Computed values

[r2SCAN] CsCl-type LiPd (space group Pm-3m): crystallographic density Dx = 7.26 g/cm^3, formation energy with respect to competing phases = 23 meV per atom, E_coh = 3.23 eV/atom, electronic density of states at the Fermi level N(EF) = 0.28 per eV per atom
[PBE] D019 MoCo3 (space group P6_3/mmc): crystallographic density Dx = 9.83 g/cm^3, formation energy with respect to competing phases = -43 meV per atom, E_coh = 5.40 eV/atom, electronic density of states at the Fermi level N(EF) = 0.60 per eV per atom
[r2SCAN] CaSn2 (space group R-3m): crystallographic density Dx = 4.98 g/cm^3, E_coh = 3.40 eV/atom, electronic density of states at the Fermi level N(EF) = 0.082 per eV per atom
[r2SCAN] Ca (space group P4_132): crystallographic density Dx = 1.51 g/cm^3, formation energy with respect to competing phases = 38 meV per atom, E_coh = 2.04 eV/atom, electronic density of states at the Fermi level N(EF) = 1.03 per eV per atom [experiment: Ca (fc cubic, Fm-3m): density 1.55 g/cm³ (293 K); Ca (fcc, Fm-3m): cohesive energy 1.82 eV per atom]
[r²SCAN+rVV10] Mn3Ni2Be4Tl (space group I4/mmm): crystallographic density Dx = 7.01 g/cm^3, formation energy with respect to competing phases = 131 meV per atom, E_coh = 3.94 eV/atom, electronic density of states at the Fermi level N(EF) = 0.49 per eV per atom
[r2SCAN] Tl2CaO4 (space group Cmcm): crystallographic density Dx = 8.78 g/cm^3, formation energy with respect to competing phases = -1 meV per atom, E_coh = 4.01 eV/atom
[r2SCAN] U2Pt5In4 (space group P-3m1), no spin: crystallographic density Dx = 13.88 g/cm^3, E_coh = 4.98 eV/atom, electronic density of states at the Fermi level N(EF) = 1.614 per eV per atom
[PBE] Cs2PdO2 (space group Immm): crystallographic density Dx = 6.38 g/cm^3, formation energy with respect to competing phases = 79 meV per atom, E_coh = 3.15 eV/atom
[r2SCAN] BaBe4Si3 (space group P4/mmm): crystallographic density Dx = 3.21 g/cm^3, formation energy with respect to competing phases = 232 meV per atom, E_coh = 3.84 eV/atom, electronic density of states at the Fermi level N(EF) = 0.32 per eV per atom
[r2SCAN] V5O6 (space group C2/m): crystallographic density Dx = 5.30 g/cm^3, formation energy with respect to competing phases = -23 meV per atom, E_coh = 6.13 eV/atom
[PBE] LuB (space group Cmcm): crystallographic density Dx = 9.29 g/cm^3, E_coh = 5.62 eV/atom, electronic density of states at the Fermi level N(EF) = 0.59 per eV per atom
[r²SCAN+U] LiNiMnO4 (space group Imma): crystallographic density Dx = 4.57 g/cm^3
[r²SCAN+rVV10] SrHgSn (space group P63mc): crystallographic density Dx = 7.90 g/cm^3, formation energy with respect to competing phases = -39 meV per atom, E_coh = 2.72 eV/atom, electronic density of states at the Fermi level N(EF) = 0.08 per eV per atom
[PBEsol] TiCo2P6 (space group P2_1/c): crystallographic density Dx = 4.72 g/cm^3, electronic density of states at the Fermi level N(EF) = 0.49 per eV per atom
[PBE] double perovskite Ba2NiMoO6: crystallographic density Dx = 6.57 g/cm^3, formation energy with respect to competing phases = 72 meV per atom, E_coh = 5.56 eV/atom
[r2SCAN] Lu3MgH4 (space group P4/mmm): crystallographic density Dx = 7.98 g/cm^3, formation energy with respect to competing phases = 14 meV per atom, E_coh = 3.57 eV/atom, electronic density of states at the Fermi level N(EF) = 0.30 per eV per atom
[r²SCAN+rVV10] Sr2FeSbO6 (space group Fm-3m): crystallographic density Dx = 6.02 g/cm^3, E_coh = 5.32 eV/atom
[r2SCAN] Ca3Fe8Ge2As6 (space group Amm2): crystallographic density Dx = 5.50 g/cm^3, formation energy with respect to competing phases = 107 meV per atom, E_coh = 3.98 eV/atom, electronic density of states at the Fermi level N(EF) = 0.16 per eV per atom
[PBEsol] AgBe2AlS4 (space group R3m): crystallographic density Dx = 3.65 g/cm^3
[r2SCAN] Pt3Te2 (space group R32): crystallographic density Dx = 13.12 g/cm^3, formation energy with respect to competing phases = 42 meV per atom, E_coh = 4.58 eV/atom, electronic density of states at the Fermi level N(EF) = 0.31 per eV per atom
[PBEsol] Mg2SiO4 (space group Fd-3m): crystallographic density Dx = 3.547 g/cm^3, ⟨dNN⟩ = 1.785 Å, lattice constant a = 8.077 Å, d_min(Mg–any atom) = 2.064 Å [experiment: density 3.559 g/cm³ (γ, ringwoodite, spinel, 298 K), a = 8.085 Å (spinel)]
[PBEsol] pyrite-type SiP2 (space group Pa-3): crystallographic density Dx = 3.241 g/cm^3, ⟨dNN⟩ = 2.237 Å, lattice constant a = 5.693 Å, average distance from the Si site to its 6 nearest neighbors = 2.392 Å [experiment: a = 5.707 Å (298 K, diffraction)]
[r2SCAN] GdTaPt6 (space group Fm-3m): crystallographic density Dx = 19.08 g/cm^3, formation energy with respect to competing phases = 38 meV per atom, E_coh = 6.60 eV/atom, electronic density of states at the Fermi level N(EF) = 0.24 per eV per atom
[r2SCAN] LuScAs2 (space group R-3m): crystallographic density Dx = 7.08 g/cm^3, formation energy with respect to competing phases = 6 meV per atom, E_coh = 5.16 eV/atom, electronic density of states at the Fermi level N(EF) = 0.10 per eV per atom
[r2SCAN] half-Heusler ZrPtSn: crystallographic density Dx = 10.37 g/cm^3, formation energy with respect to competing phases = -267 meV per atom, E_coh = 6.03 eV/atom
[r²SCAN+rVV10] Cs2PbMgBr6 (space group Fm-3m): crystallographic density Dx = 4.61 g/cm^3, E_coh = 3.21 eV/atom
[PBEsol] D022 NbAl3 (space group I4/mmm): crystallographic density Dx = 4.611 g/cm^3, ⟨dNN⟩ = 2.703 Å, lattice constant a = 3.823 Å, unit cell dimension c = 8.567 Å, average distance from the Nb site to its 12 nearest neighbors = 2.815 Å [experiment: a = 3.841, c = 8.609 Å (D0_22); NbAl3 (tetragonal, I4/mmm): density 4.46 g/cm³ (theoretical density)]
[r²SCAN+U] Ti9O11 (space group P1): crystallographic density Dx = 4.60 g/cm^3
[r2SCAN] SrCuFeS3 (space group Cmcm): crystallographic density Dx = 4.42 g/cm^3, E_coh = 4.25 eV/atom, electronic density of states at the Fermi level N(EF) = 0.104 per eV per atom
[PBE] NaAlS2 (space group Pna2_1): crystallographic density Dx = 2.01 g/cm^3, formation energy with respect to competing phases = -73 meV per atom, E_coh = 3.88 eV/atom
[r2SCAN] Rb2CuAuF8 (space group Fmmm): crystallographic density Dx = 4.45 g/cm^3, E_coh = 3.37 eV/atom
[r²SCAN+rVV10] ordered CaSe0.5S0.5 (space group R-3m): crystallographic density Dx = 3.27 g/cm^3, formation energy with respect to competing phases = 7 meV per atom, E_coh = 4.96 eV/atom